Computed values

TbVO4 (space group I41/amd); r2SCAN; shear modulus: 52.9 GPa; Young's modulus: 141 GPa; Poisson ratio: 0.33; density: 5.64 g/cm³; hydrostatic bulk modulus: 140 GPa; universal anisotropy index: 2.8; vs experiment: bulk modulus = 122 GPa (zircon, powder, 300 K, high-pressure synchrotron XRD)
RhSr$_3$TlO$_6$ (space group No. 167); HSE06; calculated least direct gap: 2.05 eV; calculated band gap with spin-orbit coupling: 1.91 eV; calculated least direct gap with spin-orbit coupling: 1.98 eV